Reported measurements

| composition | volume of the unit cell [Å³], experimental |
|---|---|
| TiAu (Pmma, 4 atoms per cell, polycrystal, 300 K, X-ray diffraction) | 66.74 |
| BaMnO3 (R-3m, hexagonal axes, Z = 15, powder X-ray diffraction) | 985.5 |
| NaTbSe2 (NaFeO2 type, R-3m, hexagonal axes, Z = 3) | 309 |
| Be2Fe (C14 (MgZn2 type), P63/mmc, Z = 4, X-ray diffraction) | 105.3 |
| Ag2CaV4O12 (P4/nbm, 38 atoms per cell, powder diffraction) | 542.1 |
| C10H10Br2Cl4N2O2U (C2/m, 62 atoms per cell, 293 K, diffraction) | 937.1 |
| Be2W (MgZn2 type (C14), P63/mmc, 12 atoms per cell, X-ray diffraction) | 124.8 |
| Gd7Pd3 (P63mc, 20 atoms per cell, diffraction) | 541.3 |
| AlH10C2N (P21/c, Z = 4, 150 K, diffraction) | 547.3 |
| K2SO4 (Pnma, 28 atoms per cell, powder XRD) | 434.7 |
| CeRu4Sb12 (filled skutterudite, Im-3, Z = 2) | 795.5 |
| KBiSe2 (R-3m, hexagonal axes, 12 atoms per cell, 298 K, synchrotron powder diffraction) | 362.7 |
| Mn23C6 (complex fcc, Fm-3m, Z = 4) | 1186 |
| V2Te2O9 (Fdd2, 104 atoms per cell, diffraction) | 1374 |
| Li3Hg (Li3Bi type, cubic, Fm-3m, Z = 4) | 280.8 |
| W (β-W (A15), Pm-3n, 8 atoms per cell, 298 K, average of several determinations, X-ray diffraction) | 128.6 |
| Zr2Si (C16, I4/mcm, 12 atoms per cell) | 231.4 |
| LuTc2 (MgZn2 type (C14), P63/mmc, Z = 4) | 213.3 |
| Be4Si2H2O9 (Cmc21, Z = 4, diffraction) | 607.8 |
| CdP2 (tetragonal, P41212, Z = 8) | 549.2 |
| YbFeO3 (Pnma, Z = 4, diffraction) | 220.1 |
| CuH12Br4N2O2 (P42/mnm, 42 atoms per cell, diffraction) | 512.4 |
| BaY2Te4 (Pnma, Z = 4, single crystal, 153 K, single-crystal X-ray diffraction) | 978.6 |
| ThZn4 (I4/mmm, Z = 2, diffraction) | 188.7 |
| YOF (R-3m, hexagonal axes, 18 atoms per cell, powder X-ray diffraction) | 235.9 |
| Co2MnSi (Heusler, Fm-3m, 16 atoms per cell) | 179.9 |
| Ce3Co4Sn13 (Pm-3n, Z = 2, diffraction) | 885.3 |
| Ba2CuO2Cl (R-3m, hexagonal axes, 18 atoms per cell, X-ray diffraction) | 449.9 |
| Pr3Si2S8I (C2/c, Z = 4, diffraction) | 1324 |
| La3MnBi5 (P63/mcm, Z = 2, 193 K, X-ray diffraction) | 530.2 |
| LiEuGe2 (Pnma, Z = 4, 200 K, diffraction) | 353.2 |
| Li3Al2 (R-3m, hexagonal axes, 15 atoms per cell) | 251 |